First-principles data

Crystal  Space group  Case  Method  Remark  Result  measured
Ba3Bi2FeO9  P-3m1, no. 164  +4.5% [11-20]/[1-100] shear strain  r2SCAN  -  min. optical phonon freq. at Γ (imag. as negative) 69.81 1/cm  -
Co4MnPd  P3m1, no. 156  -  PET-OMat-S (machine-learned potential)  -  min. optical phonon freq. at Γ (imag. as negative) 69.33 1/cm  -
Al4InN2P3  R3m, no. 160  biaxially strained by +3% in the (10-10) plane, cell otherwise fixed  PBEsol  -  min. optical phonon freq. at Γ (imag. as negative) 59.88 1/cm  -
AgCa6Pt  Amm2, no. 38  uniaxial [010] strain of +1.5%  PBEsol  -  min. optical phonon freq. at Γ (imag. as negative) 56.29 1/cm  -
Ge3Si  Pmma  +3% biaxial strain in the (010) plane  LDA  -  min. optical phonon freq. at Γ (imag. as negative) 73.22 1/cm  -
Fe3PdSc4  Cmmm, no. 65  -  PET-OMat-S (machine-learned potential)  doubtful: it relaxed to a cell whose proportions differ from the given one's by over 8%  min. optical phonon freq. at Γ (imag. as negative) 108.0 1/cm  -
Al8As6PSb  R3m, no. 160  -  PET-OMat-S (machine-learned potential)  -  min. optical phonon freq. at Γ (imag. as negative) 34.02 1/cm; directionally averaged lattice thermal conductivity κL at room temperature 27.32 W/(m·K); lattice thermal conductivity perpendicular to the c axis at room temperature 33.33 W/(m·K); c-axis κ_lat at room temperature 15.30 W/(m·K); average κL at room temperature (isotopically pure) 27.43 W/(m·K)  -
CdHg4S2Se3  Imm2, no. 44  -  PET-MAD-S 1.6 (machine-learned potential)  -  min. optical phonon freq. at Γ (imag. as negative) 18.98 1/cm  -
AlAs3Ga3N  Pm, no. 6  -  r2SCAN  -  min. optical phonon freq. at Γ (imag. as negative) 69.60 1/cm  -
Al3Ga2Ta  P-4m2, no. 115  same cell size and shape as HfGa2Al3  HSE06  -  min. optical phonon freq. at Γ (imag. as negative) 93.91 1/cm  -
CuTaTi  P4/nmm, no. 129  -  SevenNet-l3i5 (machine-learned potential)  -  min. optical phonon freq. at Γ (imag. as negative) 84.17 1/cm  -
Co2GeNiSi2  P4/mmm, no. 123  -  MACE-MPA-0 (machine-learned potential)  -  min. optical phonon freq. at Γ (imag. as negative) 54.38 1/cm  -
Co4HfZrSi4  Cmmm  -  PBEsol  -  min. optical phonon freq. at Γ (imag. as negative) 114.5 1/cm; electron-phonon coupling strength λ 0.211; 300 K electron mean free path 10.49 nm  -
C5PbSi4  I-4, no. 82  -  PBEsol  -  min. optical phonon freq. at Γ (imag. as negative) 184.1 1/cm; one-third of the trace of the high-frequency dielectric tensor 8.640; directionally averaged lattice thermal conductivity κL at room temperature 111.0 W/(m·K); lattice thermal conductivity perpendicular to the c axis at room temperature 111.2 W/(m·K); c-axis κ_lat at room temperature 110.8 W/(m·K); average κL at room temperature (isotopically pure) 116.3 W/(m·K)  -
AuBaGe2Si  I4mm, no. 107  -  MACE-MPA-0 (machine-learned potential)  -  min. optical phonon freq. at Γ (imag. as negative) 79.59 1/cm  -
In4SeS3  Cm  +0.5% biaxial strain in the (100) plane  HSE06+D3(BJ)  -  min. optical phonon freq. at Γ (imag. as negative) 46.93 1/cm  -
CsSe4TeTl  Cm, no. 8  -  MACE-MPA-0 (machine-learned potential)  -  min. optical phonon freq. at Γ (imag. as negative) 19.80 1/cm  -
SnHfO3  R3m  -4.5% biaxial strain in the (0001) plane  r2SCAN  -  min. optical phonon freq. at Γ (imag. as negative) 144.2 1/cm; one-third of the trace of the high-frequency dielectric tensor 5.313; long-wavelength index of refraction (isotropic average) 2.305; birefringence Δn (ne − no) -0.048  -
L12 NbRu3  Pm-3m  -1% uniaxial strain along [001]  PBEsol  -  min. optical phonon freq. at Γ (imag. as negative) 144.3 1/cm  -
W2SO5  P4mm  +1% biaxial strain in the (110) plane  r2SCAN  doubtful: two programs disagree under PBEsol  min. optical phonon freq. at Γ (imag. as negative) -79.20 1/cm  -
MgO (magnesium oxide)  P3m1, no. 156  same cell size and shape as ZnO  PBEsol  -  min. optical phonon freq. at Γ (imag. as negative) 90.93 1/cm  -
AlCaPdSi2  I-4m2, no. 119  -  PBEsol  -  min. optical phonon freq. at Γ (imag. as negative) 96.96 1/cm; phonon-limited in-plane resistivity ρab at room temperature 13.09 micro-ohm cm; phonon-limited resistivity along the c axis at room temperature 17.51 micro-ohm cm; electron-phonon coupling strength λ 0.260; 300 K electron mean free path 14.88 nm  -
C3Si2V  P3m1, no. 156  -  HSE06  -  min. optical phonon freq. at Γ (imag. as negative) 124.5 1/cm  -
Mo3SSe4Te  Cm  -3.6% biaxial strain in the (100) plane  PET-OMat-S+D3(BJ) (machine-learned potential)  -  min. optical phonon freq. at Γ (imag. as negative) 83.56 1/cm  -
AgLa2Ni  R3m, no. 160  -  PET-OMat-S (machine-learned potential)  -  min. optical phonon freq. at Γ (imag. as negative) 64.76 1/cm  -
marcasite-type ruthenium diarsenide  -  uniaxial [001] strain of +3%  r2SCAN  -  min. optical phonon freq. at Γ (imag. as negative) 132.1 1/cm; directionally averaged lattice thermal conductivity κL at room temperature 31.72 W/(m·K); average κL at room temperature (isotopically pure) 34.63 W/(m·K)  unstrained RuAs2 (Pnnm): thermal conductivity = 16 W/(m K) (polycrystal, 295 K, laser flash)
As2Ba2Sr  P-3m1, no. 164  -  SOGGA  -  min. optical phonon freq. at Γ (imag. as negative) 70.83 1/cm  -
LaMgNi2  R-3m, no. 166  -  PBEsol  -  min. optical phonon freq. at Γ (imag. as negative) 90.89 1/cm; phonon-limited in-plane resistivity ρab at room temperature 22.19 micro-ohm cm; phonon-limited resistivity along the c axis at room temperature 49.97 micro-ohm cm; electron-phonon coupling strength λ 0.351; 300 K electron mean free path 5.368 nm  -
Hg2Zn3Se4Te  R3m  at 6 GPa  Stillinger-Weber (force field)  -  min. optical phonon freq. at Γ (imag. as negative) 33.19 1/cm  -
MoN3Ta2  R32, no. 155  +2% uniaxial deformation along [0001], cell otherwise fixed  r2SCAN  -  min. optical phonon freq. at Γ (imag. as negative) 186.9 1/cm  -
Cd2MgSe5Zn2  R3m, no. 160  -  PBEsol  -  min. optical phonon freq. at Γ (imag. as negative) 26.33 1/cm  -
Pd2InHf  P4/mmm  on the lattice of Pd2InAl  r2SCAN  -  min. optical phonon freq. at Γ (imag. as negative) 118.1 1/cm  -